Calculated properties

## Cr1 O6 Sc1 Sr3 (space group R$\bar{3}$c, #167), T = 600 K
r2SCAN+U results
cubic-to-harmonic force ratio in percent at classical thermal displacements: 18
percentage share of four-phonon interactions in the scattering of heat-conducting phonons: 11
wave-like tunneling share of κ$_{L}$ in percent: 22

## normal spinel ZFO
r2SCAN+U results
mean atomic volume: 10.8 Å³/atom
observed: volume = 10.74 Å³/atom (diffraction)

## Mn1 Rh4 Sc3 (space group R$\bar{3}$m, #166)
r2SCAN results
magnetic moment: 0.57 Bohr magnetons per atom

## Pt5GaSb (space group P4/mmm)
r2SCAN results
shear modulus: 69.6 GPa
Young's modulus: 187 GPa
Poisson's ratio (μ): 0.35
calculated density: 16.5 g/cc
bulk modulus of elasticity: 203 GPa
A$_{U}$: 0.43

## rutile (titania), $\mathrm{F_{O}}$–$\mathrm{F_{O}}$
HSE06 results
remark: sensitive to the host's soft mode; shallow levels aren't counted
maximum stable defect charge q: 2 e
lowest stable q: 0 e

## Hf1 In1 Zn1 Zr1 (space group P4mm, #99), with the lattice vectors of HfTiZnIn
HSE03 results
density of states within about 0.2 eV of the Fermi energy: 0.740 states/eV per atom
average v$_{F}$: 3.299 10⁵ m/s

## Ba2 Hf1 S2 Se2 (space group I4/mmm, #139)
PET-OMat-S (machine-learned potential) results
formation energy from the elements: -1.89 eV per atom

## beta-tantalum heminitride
r2SCAN results
mean α$_{L}$ (1000 K): 6.2 ppm/°C
mean α$_{L}$ (1300 K): 6.3 ppm/°C

## B14 Ca1 Mg1 (space group Imma, #74)
r2SCAN results
largest phonon frequency in the Brillouin zone: 1021 cm⁻¹
average phonon frequency: 640 cm⁻¹
Debye temperature from the mean lattice vibrational frequency: 1227 K
largest phonon DOS gap: 0 cm⁻¹
vibrational zero-point energy: 119.0 meV per atom
specific heat c$_{v}$ at 298 K: 0.912 J/g·K

## tetragonal perovskite potassium niobium oxide
r2SCAN shifted to the HSE06 gap results
ordinary-ray index of refraction at a wavelength of 589 nm: 2.30
refractive index n$_{c}$ at 589 nm: 2.17
observed: KNbO3 (Amm2): refractive index = 2.17 (single crystal, at 633 nm, along c); KNbO3 (perovskite, Amm2): refractive index = 2.33 (single crystal, at 514 nm, in the basal plane, 298 K)

## Sr8PtSi2O14 (space group C2)
r2SCAN results
elastic constant C$_{11}$: 175 GPa
elastic constant C$_{12}$: 65.3 GPa
elastic constant C$_{13}$: 64.6 GPa
elastic constant C$_{22}$: 144 GPa
elastic constant C$_{23}$: 56.6 GPa
elastic constant C$_{33}$: 140 GPa

## Mg3HgO4 (space group Cmmm), interstitial O, in equilibrium with the phases into which the crystal would decompose
r2SCAN with HSE06 band edges results
remark: further charges may be stable
defect formation energy at the valence band maximum (q = 0): 2.09 eV
defect formation energy at the valence band maximum (q = -1): 4.08 eV
defect formation energy at the valence band maximum (q = -2): 6.17 eV

## Al20 Sc1 V2 (space group Fd$\bar{3}$m, #227), (111) slab, 3 Al termination above VAl$_{3}$ and, on the other side, Sc termination above 3 Al
r2SCAN results
mean surface energy γ: 1.06 J/m²
directionally averaged mean tensile surface stress f: 2.4 N/m

## Fe2 Sc6 Sn1 (space group Immm, #71)
r2SCAN results
mean atomic volume: 20.9 Å³/atom

## Cu7 Ge8 S24 Sb5 (space group P1, #1), (101) slab
r2SCAN+rVV10 results
remark: may be polar
surface formation energy: 0.42 J/m²

## Na2Sn(OH)6 (space group R-3)
r2SCAN+rVV10 results
bandgap pressure coefficient α$_{P}$: 66.2 meV/GPa
computed band gap volume deformation potential: -2.40 eV
computed V(∂E$_{g}$^dir/∂V): -1.79 eV
bulk modulus of elasticity: 36.2 GPa